Calculated properties

VYO3 (space group P63cm, no. 185), temperature: 300 K by r2SCAN+U → lattice thermal conductivity (a) 10 W/(m K), lattice thermal conductivity (b) 10 W/(m K), lattice thermal conductivity (c) 12 W/(m K)
1L zirconium diselenide supported on indium(101) by r2SCAN+rVV10 → unrelaxed work of separation 0.546 J/m², spacing 2.984 Å, work function of the contact 3.930 eV, change of vacuum level on adding the sheet 1.118 eV
Ga4BaSe7 (space group Pmn21, no. 31) by r2SCAN+rVV10 shifted to the HSE06 gap → refractive index at long wavelengths 2.55, electronic permittivity 6.50, refractive index at 589 nm 2.73, birefringence at long wavelengths 0.105, birefringence at 589 nm 0.134, onset of direct absorption at 1 per μm 2.95 eV; vs measured: Ga4BaSe7 (Pc): refractive index 2.4897 (at 1045 nm, least principal value)
FeMoGe (space group Pnma, no. 62), double counting: fixed, bands: pbesol, kelvin: 600 by PBEsol+DMFT at 600 K with a fixed double counting, paramagnetic → paramagnet's gap by DMFT 0.0 eV, paramagnet's largest lasting local moment along one axis by DMFT 1.63 μB, largest instantaneous local moment along one axis by DMFT 2.22 μB
Zn2IrMgLa (space group Imm2, no. 44) by DFT (r2SCAN) → unscreened plasma energy of free electrons 4.46 eV, least unscreened plasma energy over polarisations 4.14 eV, lowest plasmon 12.83 eV, plasmonic quality −ε1/ε2 at 633 nm 0.46, sunlight absorbed by an opaque piece 35 %, daylight through a 10 nm film 27 %
HfZnSr2Se5 (space group Cmc21, no. 36) by r2SCAN+rVV10 → mean Bader charge (Sr) 1.52 e, mean Bader charge (Zn) 0.77 e, mean Bader charge (Hf) 2.12 e, mean Bader charge (Se) -1.19 e
MgScCrS4 (space group Imma), at 600 K by DFT (r2SCAN) → frequency below which heat is carried in 100 nm grains (50%) 71 cm-1, frequency below which heat is carried in 100 nm grains (90%) 197 cm-1
Ca3Bi2Sb (space group P63/mcm) by r2SCAN+rVV10 → mean Bader charge (Ca) 1.40 e, mean Bader charge (Bi) -1.38 e, mean Bader charge (Sb) -1.46 e
Sc6Co7Al16 (space group Fm-3m) by DFT (r2SCAN) → formation energy -0.54 eV/atom
(0001)-oriented Sn3NiHf5 surface (space group P63/mcm, no. 193), terminated by half a plane of Hf2Ni over Hf3Sn3 by DFT (r2SCAN) → surface energy 1.57 J/m2
Au6La2Si3 (space group P-62m, no. 189) by PBEsol + SOC → superconducting temperature at other mu star (0.10) 1.1 K, superconducting temperature at other mu star (0.16) 0.33 K
PdRhAs (space group P4/nmm, no. 129), +0.8% uniaxial deformation along [100] by DFT (LDA) → volume 14.9 Å³/atom
theta-Al2O3, N_O, Wyckoff 4i, at 0.5 0 0.76 in direct coordinates by hybrid DFT (HSE06) → zero phonon line (hole capture at charge -1) 3.30 eV, relaxation energy (hole capture at charge -1) 1.28 eV, mean phonon energy (hole capture at charge -1) 86 meV, lower bound on the Huang Rhys factor (hole capture at charge -1) 15.0, classical barrier to nonradiative capture (hole capture at charge -1) 0.80 eV, emission peak if radiative (hole capture at charge -1) 2.02 eV
AuY2 (space group Pnma, no. 62) by PBEsol + SOC → phonon-limited resistivity at 300 K 100.0 μΩ cm
BaYCuSe3 (space group Cmcm), Mg on Cu's site, in the growth that favours it most by r2SCAN+rVV10 with HSE06 band edges (remark: further charges may be stable) → formation energy with Fermi level in mid gap 0.34 eV
AlGaTe3 (space group Cc, no. 9) by r2SCAN+rVV10 → hole mass (at 9° from c) 0.23 m_e, hole mass (along b) 1.3 m_e, hole mass (at 9° from the normal to the bc plane) 3.6 m_e
AlAuS2 (space group C2/c, no. 15) by DFT (r2SCAN) → energy above hull 37 meV/atom, cohesive energy 4.05 eV/atom, density 6.31 g/cm³, formation energy with spin-orbit coupling -0.810 eV/atom
Ti on AlAs(110) by DFT (r2SCAN) → interface energy -0.19 J/m²
Sr2Cu(SeO3)2Cl2 (space group P21/c) by DFT (r2SCAN) → elastic constant (C11) 135 GPa, elastic constant (C12) 32.3 GPa, elastic constant (C13) 42.1 GPa, elastic constant (C22) 82.6 GPa, elastic constant (C23) 40.2 GPa, elastic constant (C33) 64.4 GPa
Sn4Pd2Ni (space group R-3m, no. 166) by DFT (r2SCAN) → electrons per atom (filled shells, Sn 5p) 2.5, band centre from the Fermi level (filled shells, Sn 5p) -3.46 eV
(101)-oriented Al2CuLiSe4 surface (space group I-4, no. 82), against: water by band alignment (HSE06, as a correction to r2SCAN+rVV10) (remark: from the mean of two faces 0.5 eV apart; about 0.3 eV less on a face of like energy) → limiting margin for splitting neutral water by HSE06 at the most stable face 0.87 eV
CrV7 (space group I4/mmm, no. 139), (001)-plane biaxial strain: -1.5% by PET-MAD-S 1.6 (machine-learned potential) (remark: without LO-TO splitting) → highest zone-center phonon frequency 264 cm-1
BiAgO2 (space group P21/m, no. 11) by r2SCAN+rVV10 → electron mass (normal to the ab plane) 0.40 m_e, electron mass (along b) 0.52 m_e, electron mass (along a) 0.54 m_e
InCu2Pd3 (space group Cmmm, no. 65) by DFT (PBEsol) (remark: without LO-TO splitting) → highest zone-center phonon frequency 224 cm-1
Cu2Y2Cd (space group P4/mbm, no. 127), in the MgY2Cu2 lattice by HSE03 → calculated band gap 0.00 eV
Li2SnP6O18 (space group P1) by DFT (r2SCAN) → formation energy -2.25 eV/atom
Ga2CaAs2 (space group P63/mmc, no. 194) by HSE06 + SOC → undoped Seebeck coefficient with scattering by density of states (600 K) 334 μV/K, undoped Seebeck coefficient with scattering by density of states (900 K) 241 μV/K
Sn7Cu4S16 (space group R3m, no. 160) by hybrid DFT (HSE06) → formation energy -0.42 eV/atom
L12 Ir3Hf, P = 2 GPa by DFT (r2SCAN) → volume 15.2 Å³/atom; vs measured: Ir3Hf (Pm-3m) at ambient pressure: volume 15.13 Å³/atom (diffraction)
BiCd2SbO6 (space group R-3, no. 148) by DFT (LDA) (remark: doubtful) → hole mass (harmonic mean over directions) 1.302 m_e
Co2S3 (space group R-3c, no. 167) by DFT (r2SCAN) → elastic constant (C11) 275 GPa, elastic constant (C12) 77.4 GPa, elastic constant (C13) 96.8 GPa, elastic constant (C33) 213 GPa, elastic constant (C44) 118 GPa, elastic constant (C14) -14.6 GPa
Sr2LuRuO6 (space group P21/c), at 600 K by DFT (r2SCAN) → frequency below which heat is carried in 100 nm grains (50%) 63 cm-1, frequency below which heat is carried in 100 nm grains (90%) 216 cm-1